Calculated properties

r²SCAN run on HfCo4Ga3 [No. 123] finished: volume per atom = 12.7 Å³ per atom
r²SCAN run on La3Ir2Ge3 [No. 63] finished: volume per atom = 23.1 Å³ per atom
r²SCAN run on Ag2CdGeTe2Se2 [C2] finished: volume per atom = 29.1 Å³ per atom
HSE run on Rb2HfF4Cl2 [No. 12] finished: volume per atom = 23.7 Å³ per atom
PET-MAD-S 1.6 (machine-learned potential) run on CuCdGaSe3 [No. 8] finished: volume per atom = 24.0 Å³ per atom
r²SCAN run on CrMn2Pd [No. 139] finished: volume per atom = 14.7 Å³ per atom
r²SCAN run on Li5Mg2Ag5 [No. 12] finished: volume per atom = 16.9 Å³ per atom
r²SCAN run on Ca5Pt4 [No. 12] finished: volume per atom = 23.9 Å³ per atom
SevenNet-0 (machine-learned potential) run on MgHg2S3 [Cc] finished: volume per atom = 25.7 Å³ per atom
SevenNet-0 (machine-learned potential) run on B19 NbPt finished: volume per atom = 16.7 Å³ per atom
HSE12s run on Cs2LiGaCl6 [No. 225], under 1 GPa pressure finished: volume per atom = 25.2 Å³ per atom
N12 run on Ga3AlBAs5 [No. 160] finished: volume per atom = 20.7 Å³ per atom
r²SCAN run on Sc2FeAu [P4/mmm] finished: volume per atom = 17.8 Å³ per atom
r²SCAN run on SrCa2LaIr [No. 123] finished: volume per atom = 37.0 Å³ per atom
HISS run on Hg4SSe2Te [No. 10] finished: volume per atom = 23.7 Å³ per atom
r²SCAN run on LaAlGe2 [No. 63] finished: volume per atom = 22.5 Å³ per atom
r²SCAN+rVV10 run on Pd3S [Cmcm] finished: volume per atom = 15.5 Å³ per atom
r²SCAN+D3(BJ)-ATM run on TiSn2 [No. 140] finished: volume per atom = 22.4 Å³ per atom
r²SCAN run on K4Rh3IrO8 [R-3m] finished: volume per atom = 12.7 Å³ per atom
r²SCAN+rVV10 run on C14H13N3O4S [No. 2] finished: volume per atom = 9.4 Å³ per atom
r²SCAN run on Y5IrAu4 [No. 123] finished: volume per atom = 22.4 Å³ per atom
r²SCAN run on Ce3PrPm2N6 [No. 12] finished: volume per atom = 16.6 Å³ per atom
r²SCAN run on LaY2Mg3Ir2Pt [No. 38] finished: volume per atom = 21.3 Å³ per atom
r²SCAN run on WC-type MoN [No. 187] finished: volume per atom = 10.1 Å³ per atom [observed: MoN (P63mc): volume 10.01 Å³/atom (diffraction)]